Calculated properties

Task: estimate the r²SCAN result for orthorhombic Pr₃IrO₇ (No. 63) (remark: has imaginary modes; without LO-TO splitting).
Answer: top optical phonon 668 cm-1

Q: What does r²SCAN give for Mg4Se3Te (Cm) (+1% uniaxial strain along [010]) (remark: without LO-TO splitting)?
A: The top optical phonon is 306 cm-1.

Q: What does r²SCAN give for monoclinic Gd₄Al₄O₁₁ (No. 6) (remark: without LO-TO splitting)?
A: The top optical phonon is 740 cm-1.

Task: estimate the PET-MAD-S 1.6 (machine-learned potential) result for monoclinic Rb₂SnF₂Cl₄ (No. 12) (remark: without LO-TO splitting).
Answer: top optical phonon 526 cm-1

Q: What does r²SCAN+rVV10 give for trigonal Bi₄SiSe₇ (No. 164) (remark: has imaginary modes; without LO-TO splitting)?
A: The top optical phonon is 245 cm-1.

Q: What does r²SCAN+rVV10 give for rhombohedral Cs₄Bi₂CdCl₁₂ (No. 166) (remark: without LO-TO splitting)?
A: The top optical phonon is 297 cm-1.
Measurements on it find a highest zone-centre phonon of 291 cm⁻¹ (powder, Raman).

Q: What does HSE06 give for Zr3SiC (Pm-3m) (remark: without LO-TO splitting)?
A: The top optical phonon is 595 cm-1.

Task: estimate the PET-OMAD-S (machine-learned potential) result for Mg3Cu2Tl (P4/mmm) (remark: without LO-TO splitting).
Answer: top optical phonon 271 cm-1

Task: estimate the r²SCAN result for trigonal In₃GaAl₂N₆ (No. 156) (remark: without LO-TO splitting).
Answer: top optical phonon 805 cm-1

Q: What does r²SCAN give for tetragonal NaCuSe (No. 129) (remark: without LO-TO splitting)?
A: The top optical phonon is 185 cm-1.

Task: estimate the r²SCAN result for hexagonal Sr₆GaN₅ (No. 193) (remark: without LO-TO splitting).
Answer: top optical phonon 646 cm-1

Task: estimate the r²SCAN+D3(BJ)-ATM result for Ba3AlO4F (I4/mcm) (remark: without LO-TO splitting).
Answer: top optical phonon 706 cm-1